At the r2SCAN+rVV10 level, Mg2Ga2Te5 (P-3m1) (at 300 K) shows a median speed of heat-carrying phonons along the highest-κ direction of 1.4 km s⁻¹ and a median τ$_{ph}$ (heat carriers, highest-κ direction) of 12 ps. At the DFT (r2SCAN) level, Li$_{2}$RhGeO$_{6}$ (Pnn2) shows a B$_{0}$ of 124 GPa. At the DFT (r2SCAN) level, Sr$_{2}$SiS$_{4}$ (P2$_{1}$/m) shows an average electronic permittivity ε$_{el}$ of 4.37. According to DFT (r2SCAN), Hf$_{6}$P$_{2}$S (C2/m) has a ⟨V$_{Bader}$⟩(Hf) of 17.4 Å^3, a ⟨V$_{Bader}$⟩(P) of 21.5 Å^3 and a ⟨V$_{Bader}$⟩(S) of 19.2 Å^3. According to r2SCANh, BaTiOF4 (Pc, #7) has a calculated smallest direct gap of 5.67 eV and a calculated density of 4.73 g cm⁻³. At the r2SCAN with HSE06 band edges level, N vacancy in orthorhombic MgSiN2 (Pna21) (site 4a at 0.11 0.16 0.42) shows a zero-phonon energy for hole capture at a centre of charge 0 of 3.67 eV, a lattice reorganization energy λ (h⁺ capture, initial q = 0) of 0.89 eV, a mean energy of the phonons coupled to hole capture by a centre of charge 0 of 71 meV, a S (Huang–Rhys, lower bound) for h⁺ capture at q = 0 of 12.6, a classical hole capture barrier from the configuration coordinate diagram (initial charge 0) of 2.16 eV and a luminescence band maximum for radiative capture of a hole by the defect with charge 0 of 2.78 eV. At the DFT (r2SCAN) level, the (110) surface of RuSn$_{2}$ (I4/mcm) (outermost layer 2 Sn, subsurface Sn and, on the other side, outermost layer Sn, subsurface 2 Ru) shows an average surface formation energy of 0.99 J/m^2 and a mean surface stress (f$_{xx}$ + f$_{yy}$)/2 (tension positive) of 1.3 N/m. At the r2SCAN and PBEsol+U level, MnMoN2 (Pbcm) shows a high-frequency dielectric constant ε$_{∞}$ of 17.4, an ionic dielectric constant of 12.7, a refractive index of 4.18, a linear birefringence of 0.809, a below-gap reflectance of 0.377 and an electronic part of the polarisability (α$_{el}$) of 8.11 Å³ per formula unit. According to r2SCAN+D3(BJ)-ATM, anatase (titanium dioxide) has a V/N of 11.3 Å³ per atom. Measurements on it find a volume of 11.37 Å³/atom (298 K, diffraction). According to DD-RSH-CAM, F incorporated on the O sublattice in α-molybdenum(VI) oxide (site 4c at 0.09 0.25 0.52) (remark: further charges may be stable) has a zero-phonon energy for hole capture at a centre of charge 0 of 2.88 eV, a lattice reorganization energy λ (h⁺ capture, initial q = 0) of 0.70 eV, a mean energy of the phonons coupled to hole capture by a centre of charge 0 of 95 meV, a S (Huang–Rhys, lower bound) for h⁺ capture at q = 0 of 7.4, a classical hole capture barrier from the configuration coordinate diagram (initial charge 0) of 1.69 eV and a luminescence band maximum for radiative capture of a hole by the defect with charge 0 of 2.18 eV. According to hybrid DFT (HSE06), InAsO$_{4}$ (indium arsenate) (Pbcn) has a calculated bandgap of 3.53 eV. At the PBEsol+SOC level, Fe (Fm-3m) (+0.5% uniaxial strain along [111]) shows a D(E) averaged from about 0.2 eV below to about 0.2 eV above E$_{F}$ of 1.647 states/eV per atom and a highest atom-resolved orbital moment m$_{L}$ in absolute value of 0.010 μB. At the r2SCAN+rVV10 level, NaNd4N2I7 (Pna21) shows an electron effective mass of 7.40 m_e. At the r2SCAN+U level, Rb2Li2PuO4 (C2/m) shows a shortest Li–O bond length of 1.96 Å, a shortest Pu–O bond length of 2.22 Å and a shortest Rb–O bond length of 2.94 Å. At the r2SCAN+U level, MgNiCo$_{3}$O$_{8}$ (R-3m) (at 600 K) shows a 50% thermal conductivity accumulation frequency at 100 nm grain size of 116 cm^-1 and a 90% thermal conductivity accumulation frequency at 100 nm grain size of 294 cm^-1. According to r2SCAN+rVV10, RbNaWSe$_{4}$ (P2$_{1}$/m) has a formation energy per atom of -0.88 eV/atom.